Simulation summary

Crystal & Symmetry & Case & Method & Remark & Result & measured \\
\hline
Al2Ba3Sn3 & No. 63 & - & r2SCAN meta-GGA & - & Ba 5p PDOS per atom integrated over occupied states 6.0; centre of gravity of the occupied Ba 5p states with respect to the Fermi energy -14.22 eV; Al 3p PDOS per atom integrated over occupied states 2.3; centre of gravity of the occupied Al 3p states with respect to the Fermi energy -3.25 eV; Sn 5s PDOS per atom integrated over occupied states 1.5; centre of gravity of the occupied Sn 5s states with respect to the Fermi energy -7.23 eV & - \\
BaDyCuTe3 & Cmcm & - & r2SCAN+rVV10 & - & absolute value of the nuclear quadrupole coupling constant of copper 3.01 MHz; maximum copper nuclear quadrupole resonance (NQR) frequency 1.72 MHz & - \\
LiNO2·H2O & No. 14 & - & r2SCAN and r2SCAN+rVV10 & - & static εr 4.0 & - \\
Tl3CoCl6 & Cmc21 & - & r2SCAN+U+rVV10 & - & volume per atom 29.5 Å³/atom & - \\
MoN4Ti2 & No. 62 & - & r2SCAN meta-GGA & - & volume per atom 10.5 Å³/atom & - \\
B2CdO6Yb2 & No. 12 & - & r2SCAN meta-GGA & - & bare Drude plasma energy 0.92 eV; minimum principal-axis bare plasma energy ħω_p,min 0.81 eV; absorptance averaged over the solar spectrum in the opaque limit 88 %; light transmittance τv of a 10 nm layer 91 %; energy width ΔE of the hyperbolic window 0.00 eV; average interband ε₂ between 800 and 2500 nm 2.6 & - \\
CoO2 & No. 12 & T/K = 600 & r2SCAN+U+rVV10 & - & median phonon group velocity (heat-carrying modes, κ_max direction) 4.8 km/s; median phonon scattering time for heat-carrying modes in the direction of best heat conduction 6.1 ps & - \\
CrCoRu & P21/m & - & r2SCAN + spin-orbit coupling & - & μ_orb of Cr (spins ∥ b) -0.013 μ_B; μ_orb of Co (spins ∥ b) 0.077 μ_B & - \\
CoO12P4 & No. 2 & - & r2SCAN+U shifted to the HSE06 gap & - & refractive index in the long-wavelength limit 1.80; clamped-ion dielectric permittivity ε(∞) 3.23; refractive index at 589 nm 1.91; birefringence in the long-wavelength limit 0.332; optical birefringence at 589 nm 0.494; Abbe no. 7.0 & - \\
CdPb3S3Se & No. 160 & - & SOGGA & - & formation energy -0.33 eV/atom & - \\
monoclinic Mo2O8Zr & No. 15 & - & r2SCAN meta-GGA & - & lowest zone-center optical phonon frequency (negative if imaginary) 65.99 cm⁻¹; average ε∞ 4.556; directionally averaged long-wavelength refractive index 2.134 & - \\
C13H20O6S & No. 2 & - & r2SCAN+rVV10 & - & CBM effective mass 27.00 m_0 & - \\
CdLi2O4Ti & No. 119 & - & HSE06 hybrid DFT & - & theoretical electronic band gap 2.99 eV & - \\
GaPd14Rh & No. 38 & - & r2SCAN meta-GGA & - & principal EFG component Vzz at the Rh site 3.58 ×10²¹ V/m²; (Vxx − Vyy)/Vzz at the Rh site 0.73; principal EFG component Vzz at the Ga site 1.47 ×10²¹ V/m²; (Vxx − Vyy)/Vzz at the Ga site 0.13; absolute value of the nuclear quadrupole coupling constant of gallium 6.06 MHz; maximum gallium nuclear quadrupole resonance (NQR) frequency 3.04 MHz & - \\
S3Zr & No. 11 & +3% axial strain in the [010] direction & GFN1-xTB (tight binding) & doubtful: it relaxed to a cell whose proportions differ from the given one's by over 8%; without LO-TO splitting & ω_max(Γ) 473 cm⁻¹ & unstrained S3Zr (monoclinic S3Zr type, P21/m): highest zone-centre phonon = 527 cm⁻¹ (Raman spectroscopy) \\
ordered Mg0.4Zn0.6S0.2Te0.8 & No. 160 & - & PET-MAD-S 1.6 (machine-learned potential) & - & elastic modulus C44 14.55 GPa; Poisson's ratio from the Hill-averaged bulk and shear moduli 0.315; polycrystalline P-wave velocity 3.862 km/s; aggregate shear-wave velocity VS 2.006 km/s; elastic-constant Debye temperature TD 218.7 K & - \\